Calculated properties

Formula	Space group	Theory	Remark	Result	expt.
NaMoO3	P-1	DFT (r2SCAN)	the magnetic order is undecided	maximum magnetic moment on an individual atom 0.48 Bohr magnetons; μ0M 0.18 T; FM stabilisation energy against the most favourable competing order 1 meV per magnetic atom	-
Na2Ni2(SO4)3	C2/c	r²SCAN+U	-	maximum magnetic moment on an individual atom 1.74 Bohr magnetons; μ0M 0.00 T; FM stabilisation energy against the most favourable competing order -4 meV per magnetic atom	-
Bi12MnIn3O28	P1	r²SCANh	the magnetic order is undecided	maximum magnetic moment on an individual atom 2.50 Bohr magnetons; μ0M 0.04 T	-
U2Tc	Cmmm	r²SCAN+rVV10	-	maximum magnetic moment on an individual atom 1.28 Bohr magnetons; μ0M 0.05 T; absolute DOS spin polarization at EF 11 %; FM stabilisation energy against the most favourable competing order -4 meV per magnetic atom	-
Bi16CuZr15O56	P1	DFT (r2SCAN)	the magnetic order is undecided	maximum magnetic moment on an individual atom 0.53 Bohr magnetons; μ0M 0.01 T	-
Li4FeNbW2O12	P1	DFT (r2SCAN)	-	maximum magnetic moment on an individual atom 3.81 Bohr magnetons; μ0M 0.00 T; FM stabilisation energy against the most favourable competing order -19 meV per magnetic atom	-
MnV11N6H2	Cm	DFT (r2SCAN)	the magnetic order is undecided	maximum magnetic moment on an individual atom 2.97 Bohr magnetons; μ0M 0.19 T; absolute DOS spin polarization at EF 15 %; FM stabilisation energy against the most favourable competing order -2 meV per magnetic atom	-
Sr8Cu7CdF32	Immm	r²SCAN+U	the magnetic order is undecided	maximum magnetic moment on an individual atom 0.80 Bohr magnetons; μ0M 0.02 T; FM stabilisation energy against the most favourable competing order 0.0 meV per magnetic atom	-
NaTcO3	Pnma	DFT (r2SCAN)	-	maximum magnetic moment on an individual atom 0.74 Bohr magnetons; μ0M 0.00 T; absolute DOS spin polarization at EF 0.00 %; FM stabilisation energy against the most favourable competing order -53 meV per magnetic atom	-
K3U2Se6	R-3c	r²SCAN+rVV10	the magnetic order is undecided	maximum magnetic moment on an individual atom 1.94 Bohr magnetons; μ0M 0.10 T; FM stabilisation energy against the most favourable competing order -1 meV per magnetic atom	-
SrScO2	P21/m	DFT (r2SCAN)	-	maximum magnetic moment on an individual atom 0.12 Bohr magnetons; μ0M 0.01 T; absolute DOS spin polarization at EF 16 %; FM stabilisation energy against the most favourable competing order 24 meV per magnetic atom	-
Pt2VO6	C2/m	r²SCAN+U	the magnetic order is undecided	maximum magnetic moment on an individual atom 0.84 Bohr magnetons; μ0M 0.04 T; FM stabilisation energy against the most favourable competing order -12 meV per magnetic atom	-
Cr2O(PO4)	C2/c	r²SCAN+U	-	maximum magnetic moment on an individual atom 3.05 Bohr magnetons; μ0M 0.00 T; FM stabilisation energy against the most favourable competing order -96 meV per magnetic atom	-
ScMnSi2	Pbam	DFT (r2SCAN)	-	maximum magnetic moment on an individual atom 2.40 Bohr magnetons; μ0M 0.00 T; absolute DOS spin polarization at EF 0.00 %; FM stabilisation energy against the most favourable competing order -59 meV per magnetic atom	-
B2 CoAl	Pm-3m	DFT (r2SCAN)	-	maximum magnetic moment on an individual atom 0.59 Bohr magnetons; μ0M 0.00 T; absolute DOS spin polarization at EF 0.00 %; FM stabilisation energy against the most favourable competing order -21 meV per magnetic atom	-
ZrCoH3	Cmcm	DFT (r2SCAN)	-	maximum magnetic moment on an individual atom 1.17 Bohr magnetons; μ0M 0.00 T; absolute DOS spin polarization at EF 0.00 %; FM stabilisation energy against the most favourable competing order -58 meV per magnetic atom	-
fergusonite YbNbO4	-	DFT (r2SCAN)	the magnetic order is undecided	maximum magnetic moment on an individual atom 0.94 Bohr magnetons; μ0M 0.16 T; FM stabilisation energy against the most favourable competing order 0.0 meV per magnetic atom	-
UNbC2	R-3m	DFT (r2SCAN)	-	maximum magnetic moment on an individual atom 1.14 Bohr magnetons; μ0M 0.00 T; absolute DOS spin polarization at EF 0.00 %; FM stabilisation energy against the most favourable competing order -27 meV per magnetic atom	-
Mg2VSe4F	Pm	r²SCAN+rVV10	the magnetic order is undecided	maximum magnetic moment on an individual atom 2.33 Bohr magnetons; μ0M 0.08 T; absolute DOS spin polarization at EF 42 %; FM stabilisation energy against the most favourable competing order -3 meV per magnetic atom	-
MnFeRu2Al2	P4/mmm	DFT (r2SCAN)	-	maximum magnetic moment on an individual atom 3.55 Bohr magnetons; μ0M 0.00 T; absolute DOS spin polarization at EF 0.00 %; FM stabilisation energy against the most favourable competing order -88 meV per magnetic atom	-
Gd2Co2AlC	Immm	DFT (r2SCAN)	the magnetic order is undecided	maximum magnetic moment on an individual atom 7.01 Bohr magnetons; μ0M 0.00 T; absolute DOS spin polarization at EF 0.00 %; FM stabilisation energy against the most favourable competing order -2 meV per magnetic atom	-
BaTi2O4	C2	r²SCAN+U	-	maximum magnetic moment on an individual atom 0.62 Bohr magnetons; μ0M 0.10 T; FM stabilisation energy against the most favourable competing order -8 meV per magnetic atom	-
Sc4CoZn3	Im-3m	DFT (r2SCAN)	-	maximum magnetic moment on an individual atom 1.61 Bohr magnetons; μ0M 0.00 T; absolute DOS spin polarization at EF 0.00 %; FM stabilisation energy against the most favourable competing order -67 meV per magnetic atom	-
Ac6IrO12	R-3	DFT (r2SCAN)	-	maximum magnetic moment on an individual atom 1.22 Bohr magnetons; μ0M 0.00 T; FM stabilisation energy against the most favourable competing order -2 meV per magnetic atom	-
LaMnC	P4/nmm	r²SCAN+rVV10	the magnetic order is undecided	maximum magnetic moment on an individual atom 1.78 Bohr magnetons; μ0M 0.39 T; absolute DOS spin polarization at EF 28 %; FM stabilisation energy against the most favourable competing order 3 meV per magnetic atom	-
Mn2Ni3Si3	Pnma	DFT (r2SCAN)	the magnetic order is undecided	maximum magnetic moment on an individual atom 3.15 Bohr magnetons; μ0M 0.00 T; absolute DOS spin polarization at EF 0.00 %; FM stabilisation energy against the most favourable competing order -4 meV per magnetic atom	-
Cu3FeRh4O9	P-6m2	r²SCAN+U+rVV10	the magnetic order is undecided	maximum magnetic moment on an individual atom 3.62 Bohr magnetons; μ0M 0.00 T	-
Ti4Mn2Si5	Ibam	DFT (r2SCAN)	-	maximum magnetic moment on an individual atom 2.35 Bohr magnetons; μ0M 0.00 T; absolute DOS spin polarization at EF 0.00 %; FM stabilisation energy against the most favourable competing order -24 meV per magnetic atom	-
Ni2FeF7	P2_12_12	r²SCAN+U	-	maximum magnetic moment on an individual atom 4.08 Bohr magnetons; μ0M 0.00 T; FM stabilisation energy against the most favourable competing order -52 meV per magnetic atom	-
IrPdPt	P4/nmm	r²SCAN+rVV10	the magnetic order is undecided	maximum magnetic moment on an individual atom 0.35 Bohr magnetons; μ0M 0.11 T; absolute DOS spin polarization at EF 24 %; FM stabilisation energy against the most favourable competing order 0.0 meV per magnetic atom	-
Cr23C6-type Fe23B6	Fm-3m	DFT (r2SCAN)	-	maximum magnetic moment on an individual atom 3.08 Bohr magnetons; μ0M 2.21 T; absolute DOS spin polarization at EF 37 %; FM stabilisation energy against the most favourable competing order 51 meV per magnetic atom	saturation magnetisation 1.696 T
LTT La2NiO4	-	r²SCAN+U	-	maximum magnetic moment on an individual atom 1.61 Bohr magnetons; μ0M 0.00 T; FM stabilisation energy against the most favourable competing order -119 meV per magnetic atom	ordered moment 1.7 μB (for Ni, roughly)